{"formula": "MgLaAgIn", "sg": "F-43m", "xc": "PET-OMAD-S (machine-learned potential)", "remark": "without LO-TO splitting", "highest zone-center phonon frequency [cm⁻¹]": 158}
{"formula": "MgSiN2 (magnesium silicon nitride)", "sg": "No. 156", "xc": "DFT-PBEsol", "remark": "without LO-TO splitting", "highest zone-center phonon frequency [cm⁻¹]": 1039, "observed": "MgSiN2 (wurtzite-derived orthorhombic, Pna21): highest zone-centre phonon 1026 cm⁻¹ (powder, Raman)"}
{"formula": "Rh2ZnSe4", "sg": "No. 227", "xc": "DFT-r2SCAN", "remark": "without LO-TO splitting", "highest zone-center phonon frequency [cm⁻¹]": 271}
{"formula": "CaSrNI", "sg": "No. 186", "xc": "PET-OMAD-S (machine-learned potential)", "remark": "without LO-TO splitting", "highest zone-center phonon frequency [cm⁻¹]": 438}
{"formula": "VW2CN2", "sg": "C2", "case": "at 10 GPa", "xc": "DFT-r2SCAN", "remark": "without LO-TO splitting", "highest zone-center phonon frequency [cm⁻¹]": 752}
{"formula": "HfBa4O6", "sg": "No. 167", "xc": "DFT-r2SCAN", "remark": "without LO-TO splitting", "highest zone-center phonon frequency [cm⁻¹]": 583}
{"formula": "VCsSe3", "sg": "No. 20", "xc": "DFT-PBEsol", "remark": "without LO-TO splitting", "highest zone-center phonon frequency [cm⁻¹]": 381}
{"formula": "NbHf7C2N2", "sg": "No. 25", "xc": "MACE-MPA-0 (machine-learned potential)", "remark": "without LO-TO splitting", "highest zone-center phonon frequency [cm⁻¹]": 532}
{"formula": "MnFe8Ni3", "sg": "Pmmm", "xc": "DFT-PBEsol", "remark": "without LO-TO splitting", "highest zone-center phonon frequency [cm⁻¹]": 314}
{"formula": "Al2HgSe2Te2", "sg": "No. 5", "xc": "PET-OMat-S (machine-learned potential)", "remark": "without LO-TO splitting", "highest zone-center phonon frequency [cm⁻¹]": 347}
{"formula": "Sr7ZrB6O18", "sg": "No. 148", "xc": "DFT-r2SCAN", "remark": "without LO-TO splitting", "highest zone-center phonon frequency [cm⁻¹]": 1367}
{"formula": "Bi2Sc6SbS3", "sg": "No. 12", "xc": "DFT-r2SCAN", "remark": "without LO-TO splitting", "highest zone-center phonon frequency [cm⁻¹]": 296}
{"formula": "VNiSb", "sg": "F-43m", "case": "at 2.5 GPa", "xc": "CHGNet 0.3.0 (machine-learned potential)", "remark": "without LO-TO splitting", "highest zone-center phonon frequency [cm⁻¹]": 136}
{"formula": "CsRbGeBr4", "sg": "I4mm", "case": "+2% biaxial strain in the (110) plane, other dimensions held", "xc": "DFT-PBEsol", "remark": "without LO-TO splitting", "highest zone-center phonon frequency [cm⁻¹]": 123}
{"formula": "RbBF4 (rubidium tetrafluoroborate)", "sg": "No. 62", "xc": "DFT-r2SCAN", "remark": "without LO-TO splitting", "highest zone-center phonon frequency [cm⁻¹]": 1160}
{"formula": "C18H8Se4", "sg": "No. 14", "xc": "rVV10", "remark": "without LO-TO splitting", "highest zone-center phonon frequency [cm⁻¹]": 3145}